Computed values

Measurements on Gd(OH)3 (P63/m) find a standard entropy of 126.6 J/(mol K) (298.15 K, low-temperature calorimetry). Measurements on Gd(OH)3 (P63/m) find a highest zone-centre phonon of 3615 cm⁻¹ (nanostructure, FTIR).
Q: What does harmonic phonons (r2SCAN, with PBEsol's Born charges) give for hexagonal gadolinium hydroxide (Gd(OH)3)?
A: The r2SCAN phonon entropy Sph(298 K) is 110.6 J/(mol K), the r2SCAN frequency of the softest cell-doubling mode (imaginary shown as negative) is 48 cm^-1, the r2SCAN frequency of the highest-lying Γ phonon before the LO-TO correction is 3796 cm^-1, the first moment of the normalized r2SCAN phonon density of states is 869 cm^-1, the zero-point vibrational energy (ZPVE) from the r2SCAN meta-GGA is 161.7 meV atom⁻¹ and the most negative vibrational frequency with the r2SCAN meta-GGA (0 if all frequencies are real) is 0 cm^-1.